crystal & space group & theory & remark & ratio of maximum to minimum directional lattice thermal conductivity at 300 K from the Boltzmann transport equation with HSE06 & κL along the lowest-κ direction at 300 K (HSE06, BTE) [W/m-K] & orientation-averaged phonon thermal conductivity at 300 K calculated with the HSE06 hybrid functional [W/m-K] & experimental value \\
\hline
NiO & Fm-3m & Boltzmann equation in the hybrid HSE06 & without scattering by spins & 1.00 & 39.92 & 39.9 & thermal conductivity 30 W/(m K) (300 K) \\